We ran r2SCAN with HSE06 band edges on the point defect V_{O} in scheelite-type potassium pertechnetate in I4₁/a (defect formation energy minimized over growth conditions) (remark: further charges may be stable) and found that its formation energy E_f of the defect with charge +2 for a Fermi level at the top of the valence band is -2.83 eV, its formation energy E_f of the defect with charge +1 for a Fermi level at the top of the valence band is -1.19 eV and its formation energy E_f of the defect with charge 0 for a Fermi level at the top of the valence band is 1.75 eV.

When YPdAl3 in Pnma is calculated with r2SCAN, the shear modulus is 53.8 GPa, the tensile modulus is 137 GPa, the transverse contraction ratio is 0.27, the crystallographic density D_x is 4.89 g/cm³, the bulk modulus under hydrostatic loading is 99.2 GPa and the A^U is 0.23.

We ran r2SCAN-L on tetragonal barium tetrafluorostannate (element: F) and found that its site-averaged ¹⁹F isotropic magnetic shielding is 181 ppm and its intersite ¹⁹F chemical shielding spread is 89 ppm.

We ran r2SCAN+rVV10 on indium monosulfide in R-3m and found that its √⟨u_c²⟩ of In at 298 K is 0.132 Å, its √⟨u_⊥c²⟩ of In at 298 K is 0.110 Å, its √⟨u_c²⟩ of S at 298 K is 0.127 Å and its √⟨u_⊥c²⟩ of S at 298 K is 0.108 Å.

We ran rVV10 on an ultrathin sheet of NbWSSe₃ in Pmn2₁ (2-layer stack) and found that its cleavage energy E_cl is 0.50 J/m^2.

When the (010) surface of Sn2IF3 in Cmcm (ending in half a plane of I over 2 Sn, from the bulk band edges) is calculated with HSE06, the surface ionisation energy is 6.35 eV.

We ran HSE06 on tetragonal silver gallium sulfide (under uniaxial strain of +2% in the [100] direction) and found that its calculated smallest direct gap is 2.272 eV, its ΔE vs. the undeformed cell is 1.140 meV atom⁻¹ and its uniaxial stress σ (positive in tension) is 0.882 GPa. Measurements on unstrained AgGaS2 (I-42d) find a band gap of 2.64 eV (optical absorption edge).

When the point defect Br_{S} in orthorhombic palladium disulfide (defect formation energy minimized over growth conditions) is calculated with r2SCAN+rVV10 with HSE06 band edges, the formation energy E_f of the defect with charge -1 for a Fermi level at the top of the valence band is 2.56 eV.

We ran r2SCAN on Mg2ZrO4 in P4122 and found that its shear modulus is 73 GPa and its tensile modulus is 188 GPa.

When intermetallic Au₃Ga in Imm2 is calculated with r2SCAN, the ω_p is 7.11 eV, the RMS Fermi velocity is 10.6 ×10⁵ m/s, the ρ_0 × λ is 10.9 ×10⁻¹⁶ Ω m², the min. plasma freq. is 7.05 eV, the maximum plasma frequency is 7.16 eV and the resistivity scaling figure of merit ρλ for the best axis is 9.75 ×10⁻¹⁶ Ω m².

We ran r2SCAN+rVV10 on R32 Ni3S2(10-11) on R-3m MgAl2Se4(0001) and found that its minimum atom–atom distance between film and substrate is 3.03 Å and its dipole-induced potential shift at the interface is 0.254 eV.

When the point defect Ti_{Nb}⁰ in barium niobium titanium oxide Ba₃Nb₂TiO₉ in P-3m1 (simulation box of 30 atoms) is calculated with PBEsol+DMFT, the maximum long-time d-shell magnetic moment in the paramagnetic phase is 0.274 μB and the instantaneous d-shell moment (maximum over sites) is 1.515 μB.

When Sr₂EuTeO₆ in P2₁/c is calculated with r2SCAN, the average volume of strontium atoms by Bader partitioning is 17.1 Å^3, the average volume of europium atoms by Bader partitioning is 16.8 Å^3, the average volume of tellurium atoms by Bader partitioning is 9.0 Å^3 and the average volume of oxygen atoms by Bader partitioning is 14.8 Å^3.

We ran B1WC on ReTe₂Cl₁₂ in P-1 (under uniaxial strain of +2.4% in the [001] direction) and found that its calculated band gap is 2.08 eV.

When intermetallic Ni₅ZnAl₂ in I4/mmm is calculated with r2SCAN, the ω_p is 4.67 eV, the RMS Fermi velocity is 4.27 ×10⁵ m/s, the ρ_0 × λ is 10.1 ×10⁻¹⁶ Ω m², the min. plasma freq. is 3.38 eV, the maximum plasma frequency is 5.20 eV and the resistivity scaling figure of merit ρλ for the best axis is 8.07 ×10⁻¹⁶ Ω m².

When CuGeSe₃ in C2/m is calculated with r2SCAN+rVV10, the shear modulus is 19.2 GPa, the tensile modulus is 48.6 GPa, the transverse contraction ratio is 0.27, the crystallographic density D_x is 5.40 g/cm³, the bulk modulus under hydrostatic loading is 30.6 GPa and the A^U is 1.8.

When the tantalum vanadium carbide TaV₂C₂ in R-3m is calculated with r2SCAN, the mean atomic volume is 11.1 Å³ per atom.

We ran HSE06+SOC on an Al₀.₅Ga₀.₅As/GaAs₀.₈₁₂₅Sb₀.₁₈₇₅ heterostructure, coherently strained to (001)-oriented GaAs and found that its conduction band offset (GaAs₀.₈₁₂₅Sb₀.₁₈₇₅ relative to Al₀.₅Ga₀.₅As) is -0.370 eV, its valence band offset (Al₀.₅Ga₀.₅As relative to GaAs₀.₈₁₂₅Sb₀.₁₈₇₅) is -0.597 eV, its calculated band gap E_g of Al₀.₅Ga₀.₅As is 1.96 eV and its calculated band gap E_g of GaAs₀.₈₁₂₅Sb₀.₁₈₇₅ is 0.989 eV.

We ran r2SCAN on the (010) face of gold vanadium sulfide AuV₂S₄ in Imm2 (top layer a half layer of Au, then 2 S) and found that its E_vac − E_F is 4.94 eV.

We ran r2SCAN with HSE06 band edges on the point defect Al_{S} in aluminum sulfide in I4₁/amd (Wyckoff position 16h (0, 0.02, 0.41)) (remark: further charges may be stable) and found that its unpaired electron count at charge +3 is 0.00, its unpaired electron count at charge +1 is 0.00 and its unpaired electron count at charge -1 is 2.

When Mg₃ZnSi₂O₈ in P-3m1 is calculated with rev-vdW-DF2, the calculated band gap is 3.99 eV.

We ran r2SCAN+rVV10 on Rb2CaCe2S6 in C2/m and found that its m*_DOS (electrons) is 27 m_0, its 300 K effective density of conduction-band states N_C is 3.5e+21 cm^-3, its gap to the next-higher conduction band is 0.00 eV, its valence-band hole effective mass is 2.4 m_0, its m_dh* is 4.1 m_0 and its valence band effective density of states N_v at room temperature is 2.1e+20 cm^-3.

We ran PBEsol on intermetallic LaZnAl in Imma and found that its N(E) within ~0.2 eV of E_F is 0.586 states/eV per atom, its direction-averaged ω_p is 4.681 eV and its product of resistivity and electron mean free path, averaged over directions is 13.24 10⁻¹⁶ Ω m².

We ran r2SCAN+rVV10 on the silver platinum chloride Ag₆PtCl₁₂ in R-3 and found that its silver 4d density of states at the Fermi energy per eV per silver atom is 0.58, its platinum 5d density of states at the Fermi energy per eV per platinum atom is 0.12 and its chlorine 3p density of states at the Fermi energy per eV per chlorine atom is 0.39.